DFT results

[r²SCAN] γ-ZrH in #131: lowest optical phonon at the zone centre (negative if imaginary) = 150.4 cm⁻¹
[r²SCAN] orthorhombic LaYO3, at 3 GPa: lowest optical phonon at the zone centre (negative if imaginary) = 70.15 cm⁻¹, mean electronic relative permittivity = 4.263, long-wavelength refractive index (mean over directions) = 2.065
[GGA-PBEsol] ordered K0.5Na0.5AlSi in #99: lowest optical phonon at the zone centre (negative if imaginary) = 105.9 cm⁻¹
[PET-OMat-S (machine-learned potential)] CaAu5Zn in I-4m2: lowest optical phonon at the zone centre (negative if imaginary) = 25.97 cm⁻¹
[r²SCAN] stannite Cu2ZnSnS4: lowest optical phonon at the zone centre (negative if imaginary) = 75.28 cm⁻¹, mean lattice thermal conductivity at 300 K = 9.809 W/(m K), lattice thermal conductivity across the c axis at 300 K = 10.05 W/(m K), lattice thermal conductivity along the c axis at 300 K = 9.331 W/(m K), mean lattice thermal conductivity at 300 K with a single isotope of each element = 9.937 W/(m K); vs measured: thermal conductivity 3 W/(m K) (300 K, measured total conductivity of a poor electrical conductor)
[r²SCAN] SrZn2F6 (strontium zinc fluoride) in #12, (001) in-plane biaxial strain of +1.2%: lowest optical phonon at the zone centre (negative if imaginary) = 76.87 cm⁻¹, mean electronic relative permittivity = 2.143, long-wavelength refractive index (mean over directions) = 1.464
[GGA-PBEsol] K2CaSn2S4 (potassium calcium tin sulfide) in #12, (100) plane strained biaxially by +3.6%, remaining dimensions unchanged: lowest optical phonon at the zone centre (negative if imaginary) = 41.54 cm⁻¹
[GGA-PBEsol] ordered Hg0.8Cd0.2S in #119: lowest optical phonon at the zone centre (negative if imaginary) = 24.55 cm⁻¹
[PET-MAD-S 1.6 (machine-learned potential)] Li2CsCl3 (lithium cesium chloride) in #71, cell parameters taken from Li2TlCl3: lowest optical phonon at the zone centre (negative if imaginary) = 18.62 cm⁻¹
[r²SCAN] La2Pd2GeAs in #187, at 2 GPa: lowest optical phonon at the zone centre (negative if imaginary) = 43.97 cm⁻¹
[GGA-PBEsol] BaTaRuAs2 (barium tantalum ruthenium arsenide) in #119: lowest optical phonon at the zone centre (negative if imaginary) = 59.48 cm⁻¹, resistivity from phonons at 300 K (in the basal plane) = 64.53 μΩ cm, resistivity from phonons at 300 K (along c) = 389.1 μΩ cm, electron-phonon coupling constant λ = 0.729, electrons' mean free path at 300 K = 2.589 nm
[GGA-PBEsol] BiTeF in #166: lowest optical phonon at the zone centre (negative if imaginary) = -84.36 cm⁻¹
[PET-OMat-S (machine-learned potential)] intermetallic LaIr in #166: lowest optical phonon at the zone centre (negative if imaginary) = 68.96 cm⁻¹
[GGA-PBEsol] MgBe3S2Te2 in R3m: lowest optical phonon at the zone centre (negative if imaginary) = 32.20 cm⁻¹
[GGA-PBEsol] ordered SbGaS2.5Se0.5 in #5: lowest optical phonon at the zone centre (negative if imaginary) = 34.61 cm⁻¹
[GGA-PBEsol] ordered AgCl0.75Br0.25 in #121, -1.5% axial strain in the [001] direction: lowest optical phonon at the zone centre (negative if imaginary) = 15.26 cm⁻¹